r²SCAN gives monoclinic copper indium silicide CuIn3Si2 (space group P2/m) an average volume per atom of 23 Å3/atom.
r2SCAN+rVV10 gives orthorhombic intermetallic Y6Rh5Ga (space group Immm) an average volume per atom of 20 Å3/atom.
r²SCAN gives AlCr4S8 (space group F-43m) an average volume per atom of 19 Å3/atom.
r²SCAN predicts that monoclinic calcium magnesium gallium nitride CaMg2Ga2N4 (space group Cm) has an average volume per atom of 12 Å3/atom.
HSEsol predicts that orthorhombic intermetallic Zr2Ti2Ag (space group Cmmm) (m/n superlattice, m = 1, n = 1) has an average volume per atom of 19 Å3/atom.
PET-OMat-S (machine-learned potential) gives orthorhombic uranium iron selenide UFeSe3 (space group Cmcm) an average volume per atom of 19 Å3/atom.
r²SCAN gives hexagonal rubidium ytterbium sulfide RbYbS2 (space group P6_3/mmc) an average volume per atom of 26 Å3/atom. When RbYbS2 (R-3m) is measured, the volume is 26.11 Å³/atom (293 K, diffraction).
r²SCAN predicts that MgTiAu6 (space group C2/m) has an average volume per atom of 17 Å3/atom.